Calculated properties

We ran PBEsol on Ag4Au4Pt [I4/mmm, #139] and found that its average volume per atom is 17 Å3/atom.

In the lab, FeTiSi (Ima2) shows a volume of 13.23 Å³/atom (diffraction). We ran r2SCAN on FeTiSi [P-62m, #189] and found that its average volume per atom is 13 Å3/atom.

When TiVH4 [P4/mmm] is calculated with r2SCAN, the average volume per atom is 7 Å3/atom.

Experiment gives SiC (8-layer polytype, P63mc) at ambient pressure a volume of 10.34 Å³/atom (diffraction). We ran r2SCAN+D4 on 8H-SiC [P6_3mc, #186] (at 4 GPa) and found that its average volume per atom is 10 Å3/atom.

When Hf2Al3 [Fdd2] is calculated with MACE-MPA-0 (machine-learned potential), the average volume per atom is 18 Å3/atom.

We ran r2SCAN+rVV10 on Ba2Sr2BiSbTe [I212121] and found that its average volume per atom is 38 Å3/atom.

Experimentally, HfO2 (P21/c) has a volume of 11.53 Å³/atom (diffraction). We ran PET-OMat-S (machine-learned potential) on HfO2 [P3_121, #152] and found that its average volume per atom is 25 Å3/atom.

When Pb2PtCaO6 [Cmmm, #65] (+1.5% uniaxial strain along [100]) is calculated with MS-B86bl, the average volume per atom is 15 Å3/atom.